DFT results

Measurements on C12H4I4O2S4 (P-1) at ambient pressure find a volume of 17.76 Å³/atom (300 K, diffraction). Calculations on C12H4I4O2S4 (P-1) (at 4 GPa) with rVV10 yield a volume of 14.4 Å³/atom.
With DFT-r2SCAN, we obtain for RaNiH4 (Cmcm) a volume of 12.3 Å³/atom.